Calculated properties

When CsCoMn₂O₆ (C2/m) is calculated with r2SCAN+U, the formation energy per atom is -1.8 eV atom⁻¹.

We ran PBE+D3(BJ) on a two-dimensional crystal of LiO₄I (I4₁/a) (1L) and found that its cleavage energy is 0.4 J/m2.

We ran rev-vdW-DF2 on AlBN2 (Cm) (-1% biaxial strain in the (001) plane) and found that its bulk modulus is 230 GPa.

When BiCuS2 (Pnma) is calculated with r2SCAN+D4, the hole effective mass in the heaviest direction is 3.94 m_0, the VB1–VB2 splitting at the VBM is 0.05 eV and the hole Fermi surface complexity factor is 1.8.

When MgSiO3 (Pbca) is measured, the volume is 10.42 Å³/atom (diffraction). When MgSiO₃ post-perovskite is calculated with HSE06, the V/N is 8 A^3/atom.

We ran r2SCAN on antiperovskite Mn₃ZnN (Pm-3m) and found that its r.m.s. velocity on the Fermi surface is 2.15 10⁵ m/s.

When K3HgCd2Sb3 (P-62m) is calculated with HSEsol, the V/N is 34 A^3/atom.

We ran r2SCAN on LuTi₂O₅Cl (Cm) and found that its net magnetic moment μ is 0.0 μ_B/atom.

We ran r2SCAN+rVV10 on Hf₄Al₁₁Si (Pmmm) and found that its largest plasma energy ħω_p along any direction is 4.86 eV and its difference between the maximum and minimum plasma frequencies is 1.40 eV.

We ran HSE06 on TlCuAu2S2 (C2/m) and found that its calculated electronic band gap is 1.5 eV.

When RbTl₄Br₅ (P4/mmm) is calculated with r2SCAN+rVV10, averaged at 300 K, the average hole effective mass is 1.03 m_0.

When LuNiSi (Pnma) is calculated with r2SCAN, the bulk modulus is 131 GPa.

When MoSi (Pm-3m) is calculated with PBEsol, the formation energy per atom is -0.2 eV atom⁻¹.

As measured, BiBr (C2/m) has a band gap of 0.26 eV (4.2 K, scanning tunnelling spectroscopy away from step edges). When alpha-BiBr is calculated with r2SCAN+rVV10, the calculated electronic band gap is 0.7 eV.

We ran r2SCAN, for one domain at 0 K on Hf₃GeO₈ (I-42m) and found that its unsigned longitudinal piezoelectric modulus d in the c direction is 0.0 pC/N.

When NaLiZnS₂ (Amm2) is calculated with r2SCAN, the net magnetic moment μ is 0.0 μ_B/atom.

In the lab, Fe (Im-3m) shows a work function of 4.67 eV ((001) face). We ran PBEsol on the (001) surface of Fe (Fm-3m) (18.7 Å film) (remark: doubtful) and found that its work function φ is 5.1 eV.

We ran PBE on GaYN₂ (P-4m2) and found that its minimum optical phonon frequency ω_min at the Γ point (imaginary modes negative) is 160.7 cm^-1.

When EuNi₅InAs₂ (P4/mmm) is calculated with r2SCAN, the net magnetic moment μ is 0.0 μ_B/atom.

We ran r2SCAN+rVV10 on Bi₂AlO₄Br (P4/nbm) and found that its calculated electronic band gap is 2.2 eV.

When Na₄SnO₃ (Cc) is calculated with r2SCAN+rVV10, calibrated, the δ_IS(¹¹⁹Sn) is 1.58 mm/s.

As measured, ZnSe (F-43m) at ambient pressure has a band gap of 2.69 eV (bulk, UV-Vis absorption). When sphalerite ZnSe (pressurized to 0.5 GPa) is calculated with GLLB-SC, the calculated lowest direct band-gap energy E_dir is 2.402 eV.

When NaBiAl2O6 (R3) is calculated with r2SCAN, the density ρ is 5.97 g cm⁻³, the ΔE vs. competing phases is 92 meV atom⁻¹ and the atomization energy per atom is 4.96 eV atom⁻¹.

When LaCoO₃ (P-1) is calculated with r2SCAN+U, the ΔE vs. competing phases is -30 meV atom⁻¹.

When Ca2ScVO6 (P21/c) is calculated with r2SCAN, the net magnetic moment μ is 0.0 μ_B/atom.

When MoSCl (F-43m) is calculated with r2SCAN+rVV10, the density ρ is 4.76 g cm⁻³, the ΔE vs. competing phases is -40 meV atom⁻¹ and the atomization energy per atom is 4.60 eV atom⁻¹.

Experimentally, BiCdO2I (alloy, I4/mmm) has a band gap of 2.52 eV (nanostructure, optical absorption edge). We ran HSE06 on BiCdO₂I (P2₁/m) and found that its calculated E_g (direct) is 3.04 eV, its density ρ is 6.79 g cm⁻³ and its ΔE vs. competing phases is -34 meV atom⁻¹.

As measured, K2PdCl4 (P4/mmm) has a formation enthalpy of -1.6 eV/atom. We ran r2SCAN+rVV10 on K₂PdCl₄ (P4/mmm) and found that its formation energy per atom is -1.7 eV atom⁻¹.

We ran PBEsol on Li₂CN₂ (I4/mmm) and found that its minimum optical phonon frequency ω_min at the Γ point (imaginary modes negative) is 285.5 cm^-1 and its lattice contribution to the thermal conductivity normal to the c axis at room temperature is 16.61 W/m-K.

We ran r2SCAN on BaAu₂H (P-6m2) and found that its density ρ is 9.96 g cm⁻³, its ΔE vs. competing phases is -12 meV atom⁻¹ and its total density of states (TDOS) at E_F is 0.18 per eV per atom.

When NaBeP (P4/nmm) is calculated with HSEsol, the formation energy per atom is -0.5 eV atom⁻¹.

When U4Ir7Be6 (Im-3m) (no spin) is calculated with r2SCAN, the density ρ is 15.50 g cm⁻³, the atomization energy per atom is 6.00 eV atom⁻¹ and the total density of states (TDOS) at E_F is 1.34 per eV per atom.